When GdAlF6 in Fm-3m is calculated with GGA-PBEsol, the atomic volume is 16.2 Å3/atom. We ran r²SCAN on the strontium silicide Sr5Si7 in No. 189 and found that its atomic volume is 25.5 Å3/atom. When Mg2ZnS3 in Cc is calculated with HSE06, the atomic volume is 21.8 Å3/atom. When simple cubic elemental silicon (+2.25% biaxial strain in the (001) plane) is calculated with r²SCAN (remark: doubtful: the k-mesh, or the interpolation on it, may be too coarse), the atomic volume is 16.7 Å3/atom. Measurements on unstrained Si (Fd-3m) find a volume of 20.02 Å³/atom (300 K, diffraction). We ran HSE06+D3(BJ) on C28H30O2S2 in No. 2 (at 1.5 GPa) and found that its atomic volume is 8.5 Å3/atom. As measured, C28H30O2S2 (P-1) at ambient pressure has a volume of 9.95 Å³/atom (293 K, diffraction). When the Mo-Zn compound MoZn7 in No. 225 is calculated with r²SCAN, the atomic volume is 14.3 Å3/atom. We ran r²SCAN on Nb2PtCo3 in R-3m (+1% uniaxial strain along [1-100]) and found that its atomic volume is 13.5 Å3/atom. When the holmium platinum arsenide HoPtAs in No. 194 is calculated with rev-vdW-DF2, the atomic volume is 19.7 Å3/atom. We ran r²SCAN on alpha-scandium and found that its atomic volume is 24.9 Å3/atom. Experiment gives Sc (P63/mmc) a volume of 24.81 Å³/atom (diffraction). When Mn3O2F6 in No. 2 is calculated with r2SCAN+U, the atomic volume is 11.3 Å3/atom. We ran r2SCAN+D3(BJ) on silver(I) tricyanomethanide (AgC4N3) in No. 46 and found that its atomic volume is 14.9 Å3/atom. We ran PET-OMAD-S (machine-learned potential) on ordered Ga0.5Al0.5BN2 in No. 38 (-0.8% biaxial strain in the (001) plane) and found that its atomic volume is 8.1 Å3/atom.